DFT results

PBEsol+DMFT run on VCrN (P3̄1m), periodic 2/2 multilayer finished: electronic specific heat coefficient = 10.998 mJ/(mol K²)
r2SCAN run on CaMg₂Pt (Cmcm) finished: E_hull = 0.0 meV per atom, cohesive energy E_c = 3.47 eV atom⁻¹, total DOS at the Fermi energy = 0.55 per eV per atom, bare Sommerfeld coefficient = 5.16 mJ/(mol K²), ρ = 5.20 g/cc, ΔE_f with SOC = -0.659 eV atom⁻¹
r2SCAN+rVV10 run on La₆Ge₂Sb₃Te (C2/m) finished: E_hull = 61 meV per atom, cohesive energy E_c = 5.06 eV atom⁻¹, total DOS at the Fermi energy = 0.52 per eV per atom, bare Sommerfeld coefficient = 14.6 mJ/(mol K²), ρ = 6.13 g/cc, ΔE_f with SOC = -1.364 eV atom⁻¹
PBEsol+DMFT run on CoGaGe (P4/nmm) finished: electronic specific heat coefficient = 5.634 mJ/(mol K²)
r2SCAN run on LaPt₅ (P6/mmm) finished: E_hull = 0.0 meV per atom, cohesive energy E_c = 6.22 eV atom⁻¹, total DOS at the Fermi energy = 0.65 per eV per atom, bare Sommerfeld coefficient = 9.24 mJ/(mol K²), ρ = 16.52 g/cc, ΔE_f with SOC = -0.802 eV atom⁻¹; vs observed: Sommerfeld coefficient = 13.98 mJ/(mol K²) (CaCu5 type, polycrystal, low-temperature calorimetry)
r2SCAN run on YB6 (Pm-3m) finished: vibrational contribution to the entropy at 50 K = 16.1 J/(mol K), vibrational contribution to the entropy at 100 K = 35.0 J/(mol K), vibrational contribution to the entropy at 200 K = 67.2 J/(mol K), vibrational contribution to the entropy at 298 K = 99.4 J/(mol K), vibrational contribution to the entropy at 600 K = 182.7 J/(mol K), vibrational contribution to the entropy at 1000 K = 260.4 J/(mol K); vs observed: Y0.142857B0.857143 (alloy, Pm-3m): standard entropy = 13.5 J/(mol K) (300 K, relaxation and adiabatic calorimetry)
r2SCAN run on Mn22GaC6 (P-1) finished: E_hull = 87 meV per atom, cohesive energy E_c = 4.13 eV atom⁻¹, total DOS at the Fermi energy = 0.59 per eV per atom, bare Sommerfeld coefficient = 40.6 mJ/(mol K²), ρ = 7.23 g/cc
r2SCAN run on La5Au2Bi (I4/mcm) finished: E_hull = 30 meV per atom, cohesive energy E_c = 4.37 eV atom⁻¹, total DOS at the Fermi energy = 0.94 per eV per atom, bare Sommerfeld coefficient = 17.76 mJ/(mol K²), ρ = 8.52 g/cc, ΔE_f with SOC = -0.788 eV atom⁻¹